| Formula | Symmetry | Case | measured | Theory | Remark | Result |
|---|---|---|---|---|---|---|
| Ba₄NbAs₄ | P4₂/nmc | - | - | HSE06 | - | calculated bandgap Eg for a single spin orientation 1.58 eV |
| RbBiSeTe | R3m | fixed RbBiSTe cell | - | r²SCAN | - | static k value 29.7 |
| hexagonal MnPtGa | P63/mmc | - | - | r²SCAN | - | 1D u_rms(Mn) at 0 K 0.045 Å; 1D u_rms(Pt) at 0 K 0.033 Å; 1D u_rms(Ga) at 0 K 0.043 Å |
| Sr₈Ge₃N₄ | Cc | - | - | r2SCAN + SOC | - | spin splitting ΔEVB 0.00 meV; spin-splitting energy ΔE (CB) 0.00 meV |
| Mg₃WN₄ | Pmn2₁ | nitrogen self-interstitial | - | DD-RSH-CAM | further charges may be stable | E(3+/2+) - E_VBM 0.23 eV; E_CBM - E(3+/2+) 5.35 eV; E(2+/+) - E_VBM 0.90 eV; E_CBM - E(2+/+) 4.67 eV; E(+/0) - E_VBM 1.84 eV; E_CBM - E(+/0) 3.73 eV |
| Ca₂CuGa₃ | Cm | - | - | r²SCAN | - | density of states at the Fermi energy 0.48 per eV per atom |
| Re₂O₅(SO₄)₂ | Pba2 | - | - | r2SCAN and r2SCAN+rVV10 | - | max. EO coefficient rij 8.62 pm/V; (n³r)_max 46.5 pm/V; highest n³r normalized by the relative permittivity in the field direction 5.23 pm/V |
| TaV₂InC₂ | P6₃/mmc | - | - | r²SCAN | metallic, and in good metals electrons carry most of the heat | bulk-to-shear modulus ratio 1.43; longitudinal sound velocity 6.16 km/s; speed of sound (transverse waves) 3.71 km/s; average elastic wave velocity vm 4.10 km/s; T_Debye 523 K; minimum lattice thermal conductivity 1.4 W m⁻¹ K⁻¹ |
| Li₃Y₃TiS₈ | R-3m | - | - | r²SCAN | - | effective mass of electrons 1.70 m_e |
| Ba₃Ga₅ | Cmcm | - | - | r²SCAN | - | mean ε2 over 800–2500 nm (interband only, no Drude term) 22 |
| Ag₂CdSiSe₄ | I-42m | - | - | HSE06 | - | lowest optical-branch frequency at the BZ center (negative for an imaginary mode) 33.71 1/cm |
| FeGa3 | P42/mnm | - | formation enthalpy -99.2 kJ/mol (powder, 298 K, direct synthesis calorimetry) | r²SCAN | - | E_form -0.10 eV per atom |